GaZrHf (P63/mmc); PET-OMat-S (machine-learned potential); mean atomic volume 20 Å^3/atom
CdLiAs (P63mc); PBEsol+D3(BJ); mean atomic volume 19 Å^3/atom
B2 RuZr (Pm-3m); vdW-DF2; mean atomic volume 19 Å^3/atom; vs measured: volume 17.16 Å³/atom (diffraction)
CuCo2Sc4 (R-3m); WC; mean atomic volume 17 Å^3/atom
Ga5Mn2 (P4/mbm), P = 3 GPa; PET-OMat-S (machine-learned potential); mean atomic volume 14 Å^3/atom; vs measured: Ga5Mn2 (P4/mbm) at ambient pressure: volume 15.19 Å³/atom (293 K, diffraction)
TiZrCS (P-3m1); r²SCAN; mean atomic volume 14 Å^3/atom
Mg2Pd3Pt4 (C2/m); r²SCAN; mean atomic volume 15 Å^3/atom
Cs2PdF6 (P-3m1); r²SCAN; mean atomic volume 19 Å^3/atom; vs measured: Cs2PdF6 (Fm-3m): volume 20.25 Å³/atom (diffraction)
OsCl2F3 (P-1); r2SCAN+rVV10; mean atomic volume 19 Å^3/atom
Pb2KBr5 (P21/c); r2SCAN+rVV10; mean atomic volume 31 Å^3/atom
Hg2CsP (I41/amd); PBEsol; mean atomic volume 43 Å^3/atom
InBi3Te6 (R3m); r2SCAN+rVV10; mean atomic volume 34 Å^3/atom